DFT results

compound & symmetry & system & experiment & method & remark & cell volume per atom [Å3/atom] \\
\hline
WBaAs3 & C2/m & - & - & PET-OMAD-S (machine-learned potential) & - & 28.0 \\
Tc3Np2Si4 & P21/c & - & - & DFT-r2SCAN & - & 16.8 \\
Ga2Mn2YC & P4/mmm & - & - & DFT-r2SCAN & - & 15.1 \\
Co2Ge2Si & P-3m1 & - & - & MACE-MPA-0 (machine-learned potential) & - & 13.1 \\
K2PbGeBr6 & R3 & at 6 GPa & - & DFT-r2SCAN & - & 28.0 \\
K2SI3Br3 & Fmm2 & +1.6% equibiaxial strain in (001) & - & DFT-r2SCAN & - & 35.7 \\
Hf3SbS8 & R-3m & - & - & r2SCAN+rVV10 & - & 23.2 \\
Ba2Cu2VF12 & P-1 & - & - & r2SCAN+U & - & 13.5 \\
CaEuTbNbO6 & P-1 & - & - & DFT-r2SCAN & - & 13.6 \\
Zr4B2TeSe & P-6m2 & - & - & TPSS & - & 18.3 \\
PdFr2S2 & Immm & - & - & r2SCAN+rVV10 & - & 29.9 \\
Pt4Ti2HfSb4 & Ama2 & - & - & DFT-r2SCAN & - & 21.8 \\
Ba4TeSe3 & R-3m & - & - & PET-MAD-S 1.6+D3(BJ) (machine-learned potential) & - & 37.5 \\
PtKCs6 & C2/c & - & - & DFT-r2SCAN & - & 90.7 \\
ErNiGe3 & Cmmm & - & - & DFT-r2SCAN & - & 17.5 \\
InCuSiS4 & I-4 & -1% equibiaxial strain in (001) & - & vdW-DF-cx & - & 21.3 \\
CuSmPCl & R-3m & - & - & r2SCAN+rVV10 & - & 21.2 \\
LuAl & Pm-3m & - & - & DFT-PBEsol & - & 20.9 \\
AlGa2BP4 & P3m1 & - & - & WC & - & 18.3 \\
In3Al2AgSe8 & P-4 & - & - & DFT-PBEsol & - & 26.2 \\
SnFe4Hf & F-43m & - & - & DFT-r2SCAN & - & 14.7 \\
NiFeSi2 & Cm & - & - & DFT-r2SCAN & - & 10.9 \\
hafnium oxide & P21212 & - & HfO2 (P21/c): volume = 11.53 Å³/atom (diffraction) & DFT-r2SCAN & - & 10.9 \\
FeMnTaHf & P4mm & - & - & DFT-r2SCAN & - & 14.8 \\
Sr3Te2Br2 & R-3m & - & - & r2SCAN+rVV10 & - & 36.9 \\
MgVF6 & Cm & - & - & DFT-HSE06 & - & 14.0 \\
CaPd2Ga5 & Immm & - & - & DFT-r2SCAN & - & 18.0 \\
CrSiP2ON5 & Cm & - & - & DFT-r2SCAN & - & 8.9 \\
Hf2YK2O2N3 & R-3m & - & - & DFT-r2SCAN & - & 14.6 \\
Ga2LiRbS4 & I-4 & +3% equibiaxial strain in (100) & - & DFT-HSE06 & - & 24.9 \\
NiN2O2F4 & Pnnm & - & - & r2SCAN+rVV10 & - & 11.3 \\
cobalt(II) oxide & Cmc21 & - & CoO (Fm-3m): volume = 9.68 Å³/atom (diffraction) & DFT-HSE06 & doubtful: it relaxed to a cell whose proportions differ from the given one's by over 8% & 11.9 \\